As measured, Cu (Fm-3m) has a shear modulus of 44.1 GPa (polycrystal, 298 K, annealed), a Young's modulus of 120 GPa (fcc), a Poisson's ratio of 0.35 (fcc, 293 K), a C11 of 168.4 GPa (single crystal, 300 K) and a C12 of 121.4 GPa (single crystal, 300 K).
Q: What does DFT (PBEsol) give for copper (Fm-3m, No. 225)?
A: The shear modulus of a randomly oriented polycrystal is 60.2 GPa, the isotropic modulus of elasticity E is 161 GPa, the aggregate Poisson's ratio is 0.341, the single-crystal elastic constant C11 is 210 GPa, the single-crystal elastic constant C12 is 148 GPa and the single-crystal elastic constant C13 is 148 GPa.

As measured, TlBr (Pm-3m) has a shear modulus of 8.7 GPa, a Young's modulus of 23 GPa, a Poisson's ratio of 0.32, a C11 of 37.8 GPa (cubic, single crystal, 293 K) and a C12 of 14.8 GPa (cubic, single crystal, 298 K).
Task: estimate the r²SCAN+D3 result for CsCl-type thallium(I) bromide.
Answer: shear modulus of a randomly oriented polycrystal 11.5 GPa, isotropic modulus of elasticity E 29.9 GPa, aggregate Poisson's ratio 0.299, single-crystal elastic constant C11 42.7 GPa, single-crystal elastic constant C12 15.9 GPa and single-crystal elastic constant C13 15.9 GPa

Experimentally, FeCO3 (R-3c) has a shear modulus of 51 GPa (siderite, isotropic polycrystal average), a Poisson's ratio of 0.32 (siderite, isotropic polycrystal average), a C11 of 229 GPa (by Brillouin spectroscopy), a C12 of 112 GPa (by Brillouin spectroscopy) and a C13 of 75 GPa (by Brillouin spectroscopy). Experimentally, FeCO3 (siderite, R-3c) has a Young's modulus of 125 GPa (film, 298 K, average, polycrystalline corrosion scale grown on carbon steel, Vickers micro-indentation).
Q: What does B3LYP give for siderite (ferrous carbonate)?
A: The shear modulus of a randomly oriented polycrystal is 39.3 GPa, the isotropic modulus of elasticity E is 106 GPa, the aggregate Poisson's ratio is 0.342, the single-crystal elastic constant C11 is 199 GPa, the single-crystal elastic constant C12 is 113 GPa and the single-crystal elastic constant C13 is 69.4 GPa.

Measurements on BAs (F-43m) find a shear modulus of 128 GPa (zincblende, single crystal, averaged), a Young's modulus of 388 GPa (cubic, single crystal), a Poisson's ratio of 0.22 (cubic), a C11 of 285 GPa (cubic, single crystal, 298 K) and a C12 of 79.5 GPa (cubic, single crystal, 298 K).
Task: estimate the DFT (PBEsol) result for cubic boron arsenide (F-43m, No. 216).
Answer: shear modulus of a randomly oriented polycrystal 129 GPa, isotropic modulus of elasticity E 296 GPa, aggregate Poisson's ratio 0.149, single-crystal elastic constant C11 278 GPa, single-crystal elastic constant C12 71.9 GPa and single-crystal elastic constant C13 71.9 GPa